Within DFT-r2SCAN, tetragonal La2IrAl8 in P4/mmm is found to have an interband imaginary permittivity ε″ at 0.5 eV of 30, an interband imaginary permittivity ε″ at 0.75 eV of 19, an interband imaginary permittivity ε″ at 1 eV of 25, an interband imaginary permittivity ε″ at 1.25 eV of 35, an interband imaginary permittivity ε″ at 1.5 eV of 29 and an interband imaginary permittivity ε″ at 2 eV of 23.

tetragonal Sc12Mg3Hf in P4/mmm was studied in DFT-r2SCAN, where its shortest Sc–Hf distance equals 3.20 Å, its distance between nearest scandium atoms equals 3.20 Å and its shortest Sc–Mg distance equals 3.25 Å.

orthorhombic MnFe(PO4)2 in Pmn2_1 was studied in r2SCAN+U, where its electron effective mass along the a axis equals 0.91 m_e, its electron m* (∥ b) equals 2.8 m_e and its effective electron mass in the c direction equals 6.0 m_e.

rhombohedral Cs2Cd(SeO3)2 in R-3m was studied in DFT-r2SCAN, where its V/N equals 18.8 A^3/atom. Measurements on it find a volume of 18.52 Å³/atom (298 K, diffraction).

Within r2SCAN+SOC, holes in rhombohedral ZnScGaO4 in R3m is found to have a Seebeck coefficient at 600 K and a carrier concentration of 1e+18 cm⁻³ of 746 uV/K, a Seebeck coefficient at 600 K and a carrier concentration of 1e+19 cm⁻³ of 548 uV/K, a Seebeck coefficient at 600 K and a carrier concentration of 1e+20 cm⁻³ of 350 uV/K and a Seebeck coefficient at 600 K and a carrier concentration of 1e+21 cm⁻³ of 159 uV/K.

Within AM05, NbRhBi in F-43m (remark: doubtful) is found to have a V/N of 20.4 A^3/atom.

Within DFT-r2SCAN, trigonal Co6Ir in P-3m1 is found to have a V/N of 11.4 A^3/atom.

cubic Fe12NiPd3 in Pm-3m was studied in PET-OMat-S (machine-learned potential), where its V/N equals 12.6 A^3/atom.

cubic V3Mn in Pm-3n was studied in DFT-r2SCAN, where its volume-specific absorption cross-section σ_abs/V of a small sphere in H₂O (400–700 nm) equals 12 μm²/μm³ and its volume-specific absorption cross-section σ_abs/V of a small sphere in H₂O (700–1350 nm) equals 2.8 μm²/μm³.

monoclinic V2O5 in C2/m was studied in r2SCAN+U+rVV10, where its E-modulus equals 77 GPa.

TiVRuAl in F-43m was studied in DFT-r2SCAN, where its wavelength of the dip in reflectivity equals 600 nm and its reflectance at the dip equals 47 %.

rhombohedral Rb4SrF6 in R-3c was studied in DFT-HSE06, where its computed minimum direct band gap equals 7.88 eV and its computed electronic band gap Eg with SOC included equals 7.86 eV.

An isolated Bi solute atom in monoclinic Zr6N5 in C2/m was studied in DFT-r2SCAN, where its dissolution energy of bismuth equals 5.92 eV, its enthalpy of solution of Bi at saturation equals 6.70 eV and its Bi-induced volume change per dopant atom equals 11.9 Å³.

monoclinic Pr3RuI3 in P2_1/m was studied in r2SCAN+rVV10, where its bulk-to-shear modulus ratio equals 1.68, its longitudinal sound velocity vL equals 2.80 km/s, its sound velocity vT (shear mode) equals 1.61 km/s, its average acoustic velocity equals 1.79 km/s, its Debye temperature θD equals 162 K and its κ_min equals 0.31 W/m-K.

orthorhombic Ti3CoPd2Ge3 in Amm2 was studied in TPSS, where its DOS near EF (about ±0.2 eV) equals 0.811 states/eV per atom.

Within DFT-HSE06, orthorhombic BaTeO4 in Pbcn is found to have a computed minimum direct band gap of 4.27 eV.

Within r2SCAN+rVV10, orthorhombic Y3InTe2 in Immm is found to have a Fermi-level DOS including spin-orbit effects of 0.22 per eV per atom.

tetragonal CuAmOSe in P4/nmm was studied in DFT-r2SCAN, where its 2p orbital population per O atom (occupied states) equals 4.7, its EF-referenced center of mass of the occupied O 2p partial DOS equals -4.14 eV, its 4p orbital population per Se atom (occupied states) equals 4.7 and its EF-referenced center of mass of the occupied Se 4p partial DOS equals -3.81 eV.

Within r2SCAN+rVV10, PtTi2Te4 in Cm is found to have a density of 7.52 g/cm³, an energy relative to competing phases of 128 meV atom⁻¹, an E_coh of 4.38 eV/atom and a Fermi-level density of states of 0.37 per eV per atom.

Substitutional arsenic on the tin site (As_Sn) in cubic IrSn2 in Fm-3m (substitution level 1/16) was studied in HSE03, where its DOS near EF (about ±0.4 eV) equals 0.364 states/eV per atom.

Within DFT-r2SCAN, trigonal BaCa2P2 in P-3m1 (uniaxially strained by -1.5% along [11-20]) is found to have a lowest q = 0 optical phonon frequency ν_opt (minus sign if imaginary) of 81.07 cm⁻¹, a mean electronic dielectric constant ε∞ of 6.083 and a static refractive index n(0) averaged over directions of 2.466.

rhombohedral Ca2NiRh in R3m was studied in r2SCAN+rVV10, where its average Ca Bader charge equals 1.10 e, its average Ni Bader charge equals -0.73 e and its average Rh Bader charge equals -1.47 e.

trigonal ordered Hf0.25Ti0.75Mn2 in P3m1 was studied in DFT-r2SCAN, where its magnetization M equals 0.00 Bohr magnetons per atom.

tetragonal B2AsP in I-42d (at 300 kelvin) was studied in DFT-r2SCAN, where its a-axis lattice thermal conductivity equals 260 W/m-K, its lattice thermal conductivity κl in the b direction equals 260 W/m-K and its lattice part of the thermal conductivity along c equals 260 W/m-K.